According to PBEsol, ordered Mg0.5Zn0.5O (space group R3m) ((0001)-plane biaxial strain: +1.5%) has a theoretical direct band gap of 1.600 eV. When Mg0.5Zn0.5O (alloy, P63mc) is measured, the band gap is 4.5 eV (film).
According to PBEsol, AlB2-type YB2 (space group P6/mmm) (remark: doubtful) has a Hill shear modulus of 160.7 GPa, a Poisson's ratio from the Hill-averaged bulk and shear moduli of 0.145, an aggregate compressional wave velocity V_P of 8.653 km s⁻¹, a transverse sound velocity v_t of the polycrystalline aggregate of 5.575 km s⁻¹ and a θ_D from elastic constants of 799.7 K.
According to r²SCAN+U, NaCaCuFeO4 (space group Pmmm) has a magnetic moment per atom of 0.0 μB/atom.
At the r2SCAN level, Gd2Ni2Pb (space group Cmmm) shows a formation energy per atom of -0.5 eV per atom.
According to r2SCAN, AuBi2I (space group R-3m) has a volumetric mass density of 9.42 g/cc, an energy above the lowest-energy combination of other phases of 13 meV atom⁻¹, a crystal binding energy relative to isolated atoms of 2.48 eV per atom and a density of states at the Fermi level of 0.30 per eV per atom.
At the PBEsol level, a sheet of BaFI (remark: doubtful) shows an average distance from Ba to its 4 nearest neighbors of 2.637 Å.
According to r2SCAN, HgRh2SnSe4 (space group P2/m) has a volumetric mass density of 8.24 g/cc, a crystal binding energy relative to isolated atoms of 3.39 eV per atom and a density of states at the Fermi level of 0.48 per eV per atom.
According to r2SCAN, K2ZnOS (space group Ima2) has a volumetric mass density of 2.96 g/cc, an energy above the lowest-energy combination of other phases of 77 meV atom⁻¹ and a crystal binding energy relative to isolated atoms of 3.14 eV per atom.
At the r2SCAN level, NaAu2 (space group Fd-3m) shows a lowest q = 0 optical phonon frequency ν_opt (minus sign if imaginary) of 57.09 1/cm, an electron-phonon coupling strength λ of 0.314 and a mean free path of electrons at room temperature of 15.08 nm.
According to HSE06@PBE, AlBN2 (space group Cm) (+1% biaxial (001) strain at constant perpendicular cell length) has a theoretical direct band gap of 4.041 eV.
According to PBEsol, zinc blende ScN has an average high-frequency dielectric constant of 6.707, an orientationally averaged refractive index in the long-wavelength limit of 2.590 and a birefringence Δn (n_e − n_o) of 0.000. In the lab, ScN (Fm-3m) shows an electronic permittivity of 8.3 (film, spectroscopic ellipsometry) and a refractive index of 2.46.
At the r2SCAN level, TlBH4 (space group P42/nmc) shows a formation energy per atom of -0.1 eV per atom.
According to rev-vdW-DF2, substitutional iodine on the tellurium site (I_Te) (site 1 of 3) in ordered ZrSe0.5Te1.5 (space group P3m1) (doped with 8.33% iodine and biaxially strained by -0.5% in the (0001) plane) has a unit cell dimension a of 3.834 Å, a c-axis length of 13.80 Å, a mean dopant-site bond length (CN = 3) of 2.990 Å and a change in average atomic volume of 1.331 %.
According to GW (G0W0@PBE), CsCl-type CsBr (space group Pm-3m) ((110)-plane biaxial strain: -2.4%) has a theoretical bandgap of 6.9 eV. Experimentally, unstrained CsBr (CsCl type, Pm-3m) has a band gap of 7.3 eV (mostly low-temperature values).
At the r2SCAN level, Mg5Zn2O7 (space group C2/m) (+4.5% [010] uniaxial strain, lateral dimensions fixed) shows a low-frequency dielectric constant of 18.
At the PBE level, CsPt4Zn2 (space group P4/mmm) shows a volumetric mass density of 11.61 g/cc, an energy above the lowest-energy combination of other phases of 121 meV atom⁻¹, a crystal binding energy relative to isolated atoms of 3.81 eV per atom and a density of states at the Fermi level of 0.50 per eV per atom.